r2SCAN predicts that Sc4VCr7B8C4 (No. 38) (remark: the magnetic order is undecided) has a magnetic moment of 0.02 μB/atom.
LDA predicts that TiTeSe (No. 8) has a DOS near EF (about ±0.4 eV) of 0.480 states/eV per atom and a highest Γ-point phonon frequency of the simulation cell of 297.1 cm-1.
r²SCAN + SOC predicts that electrons in Ag2HgGeSeS3 (No. 8) (remark: The undoped crystal's own electrons and holes change the coefficient by 10 μV/K or more up to 10¹⁸ per cm³ at 600 K and up to 10¹⁹ at 900 K, and the second set's often at heavier doping and lower temperature too. Those values hang on the gap, and on giving electrons and holes the same relaxation time. r2SCAN usually makes a gap too narrow. HSE06 gives these bands a gap of 1.04 eV) has a (S²σ/τ)_max at T = 300 K of 1.2 ×10¹⁰ W/(m K² s), a (S²σ/τ)_max at T = 600 K of 3.4 ×10¹⁰ W/(m K² s) and a (S²σ/τ)_max at T = 900 K of 7.5 ×10¹⁰ W/(m K² s).
r2SCAN gives a neutral zinc-on-cadmium antisite (ZnCd) in MgCdZn2O4 (No. 82) (32-atom simulation cell, with respect to the elemental phases) a ΔEf of -0.84 eV.
r²SCAN+rVV10 with HSE06 band edges predicts that I4/mcm TlInTe2(110) on P63mc CdS(10-10) has a barrier height for holes going from the film to the substrate of 1.50 eV and a barrier height for electrons going from the substrate to the film of 0.224 eV.
r2SCAN gives Sm2PdO4 (No. 64) a nearest-neighbour bond length d(Pd–O) of 2.05 angstrom and a nearest-neighbour bond length d(Sm–O) of 2.27 angstrom.
r2SCAN predicts that CsAl3(Se2O5)3(SeO3)2 (No. 190) has a 5p-projected electron count per Cs site in the occupied bands of 6.0, a centroid of the occupied Cs 5p PDOS (E_VBM = 0) of -6.03 eV, a 3p-projected electron count per Al site in the occupied bands of 0.7, a centroid of the occupied Al 3p PDOS (E_VBM = 0) of -4.99 eV, a 4p-projected electron count per Se site in the occupied bands of 2.1 and a centroid of the occupied Se 4p PDOS (E_VBM = 0) of -5.07 eV.
r²SCANh predicts that Ag2CdSiS4 (I-42m) has a theoretical bandgap energy of 2.06 eV. Experimentally, Ag2CdSiS4 (Pmn21) has a band gap of 2.56 eV (powder, diffuse reflectance).
r²SCAN+U predicts that YMoO4 (No. 15) has a ⟨q_Bader⟩(Y) of 2.30 e, a ⟨q_Bader⟩(Mo) of 2.60 e and a ⟨q_Bader⟩(O) of -1.23 e.
r²SCANh gives YAu3 (Pmmn) a cell volume per atom of 19.9 A^3/atom.
r2SCAN gives Co5Ga (C2/m) a magnetic moment of 1.42 μB/atom.
r²SCAN+DMFT at 600 K with a fixed double counting predicts that Co5Pt4 (No. 139) has a relative change in resistivity for a tenfold reduction in the assumed scattering rate of 31 % and a κel (DMFT, PM phase, T = 600 K) of 44.4 W/m·K.